{"formula": "Tl3Sc2InTe6", "sg": "C2/m", "xc": "r2SCAN+rVV10", "mean Bader charge (Tl) [e]": 0.48, "mean Bader charge (Sc) [e]": 1.70, "mean Bader charge (In) [e]": 0.94, "mean Bader charge (Te) [e]": -0.96}
{"formula": "Cs3Eu4Cl12", "sg": "Im-3", "xc": "r2SCAN+rVV10", "calculated band gap [eV]": 0.00}
{"formula": "NiPd5Al6", "sg": "Immm", "xc": "DFT-r2SCAN", "bulk modulus [GPa]": 171}
{"formula": "orthorhombic Sb2Se3", "observed": "highest zone-centre phonon 213.3 cm⁻¹ (orthorhombic Pbnm, single crystal, Raman spectroscopy)", "xc": "B3LYP", "remark": "without LO-TO splitting", "top optical phonon [cm⁻¹]": 238}
{"formula": "C6H18F4GeP2", "sg": "P21/c", "xc": "r2SCAN+rVV10", "nearest neighbours (C–H) [Å]": 1.09, "nearest neighbours (C–P) [Å]": 1.80, "nearest neighbours (Ge–F) [Å]": 1.84}
{"formula": "wurtzite-derived Zn3MoN4", "case": "temperature: 300, grain: 50", "xc": "Boltzmann equation in PET-MAD, on a structure that the potential relaxed and DFT didn't", "mean lattice thermal conductivity in grains of 50 nm at 300 K by the Boltzmann equation in a learned potential [W/(m K)]": 10.27}
{"formula": "(10-10)-oriented SrAlSiH surface", "sg": "P3m1", "case": "AlH-terminated, with Si beneath, from the bulk band edges", "xc": "DFT-r2SCAN", "surface electron affinity [eV]": 4.71}
{"formula": "Ca5Mg4", "sg": "I4/mmm", "xc": "DFT-r2SCAN", "width of hyperbolic range [eV]": 0.00, "mean interband ε2 from 800 to 2500 nm": 43}
{"formula": "Ge2VO6", "sg": "P42/mnm", "xc": "r2SCAN+U", "density [g/cm³]": 5.69, "energy above competing phases [meV/atom]": -5}
{"formula": "alpha-GaAsO4", "case": "native As interstitial", "xc": "r2SCAN with HSE06 band edges", "remark": "further charges may be stable", "transition level above valence band (+3/+2) [eV]": 2.79, "transition level below conduction band (+3/+2) [eV]": 2.62, "transition level above valence band (+2/+1) [eV]": 3.25, "transition level below conduction band (+2/+1) [eV]": 2.16, "transition level above valence band (+1/0) [eV]": 5.25, "transition level below conduction band (+1/0) [eV]": 0.16}
{"formula": "P3N3Cl3F3", "sg": "Cmc21", "xc": "DFT-r2SCAN", "r2SCAN gap without the coupling [eV]": 5.93}
{"formula": "C5H11ClN4O", "sg": "P21", "xc": "r2SCAN+rVV10", "mean electron mass [electron masses]": 3.20}
{"formula": "TaPd", "sg": "R-3m", "xc": "vdW-DF3-opt1", "density of states within about 0.2 eV of the Fermi level [states/eV per atom]": 0.832, "mean Fermi velocity [10⁵ m/s]": 5.036, "shear modulus (Hill average) [GPa]": 71.77, "Young's modulus (Hill average) [GPa]": 193.4, "energy relative to the P4/nmm structure [meV/atom]": 214.9, "Poisson's ratio (Hill average)": 0.348}
{"formula": "Pm-3m FeCo(110) on Fddd Ag2SO4(011)", "xc": "r2SCAN+rVV10", "shortest distance across [Å]": 2.01, "interface dipole [eV]": 0.200}
{"formula": "wurtzite BeO", "sg": "P63mc", "observed": "highest zone-centre phonon 1097 cm⁻¹ (bromellite, Raman)", "xc": "DFT (LDA)", "remark": "without LO-TO splitting", "top optical phonon [cm⁻¹]": 895}
{"formula": "CrRh3", "case": "(100) thin film, roughly 8 Å in thickness, outermost Cr sites occupied by V", "xc": "DFT-PBEsol", "density of states within about 0.2 eV of the Fermi level [states/eV per atom]": 1.339, "spin polarisation near the Fermi level [%]": 11.85, "largest spin moment on one atom [μB]": 1.321}
{"formula": "SrY5Ag6", "sg": "Cmmm", "xc": "DFT-r2SCAN", "energy of formation [eV per atom]": -0.29}
{"formula": "LaCu2AsN", "sg": "Cmcm", "xc": "DFT-r2SCAN", "quadrupole coupling size (Cu) [MHz]": 26.4, "highest NQR line (Cu) [MHz]": 13.2, "field gradient Vzz (As) [×10²¹ V/m²]": -9.56, "field gradient's asymmetry (As)": 0.60, "quadrupole coupling size (As) [MHz]": 71.9, "highest NQR line (As) [MHz]": 38.0}
{"formula": "PtTeCl", "sg": "P42/mmc", "xc": "r2SCAN+rVV10", "mean interband ε2 from 800 to 2500 nm": 2.8}
{"formula": "Zr2InMg", "sg": "P4/mmm", "xc": "DFT-PBEsol", "resistivity at 300 K [μΩ cm]": 32.3}
{"formula": "AcMo2O7F", "sg": "P2/c", "xc": "DFT-r2SCAN", "energy above hull [meV/atom]": 45, "cohesive energy [eV/atom]": 5.91, "density [g/cm³]": 4.71, "formation energy with spin-orbit coupling [eV/atom]": -2.680}
{"formula": "CaTiTeO6", "sg": "P312", "xc": "DFT-r2SCAN", "nearest neighbours (Te–O) [Å]": 1.93, "nearest neighbours (Ti–O) [Å]": 1.97, "nearest neighbours (Ca–O) [Å]": 2.40}
{"formula": "LaAu2InSn", "sg": "P4/nmm", "xc": "DFT-r2SCAN", "plasma frequency [eV]": 4.63, "rms Fermi velocity [×10⁵ m/s]": 7.21, "resistivity times mean free path [×10⁻¹⁶ Ω m²]": 18.2, "lowest plasma frequency [eV]": 4.27, "highest plasma frequency [eV]": 4.79, "resistivity times mean free path along best axis [×10⁻¹⁶ Ω m²]": 16.6}
{"formula": "BaSr2CaNi", "sg": "P4/mmm", "xc": "DFT-r2SCAN", "states at the Fermi level per eV per atom of its element (Ba 5d)": 0.87, "states at the Fermi level per eV per atom of its element (Sr 4d)": 0.57, "states at the Fermi level per eV per atom of its element (Ca 3d)": 0.32, "states at the Fermi level per eV per atom of its element (Ni 3d)": 0.23}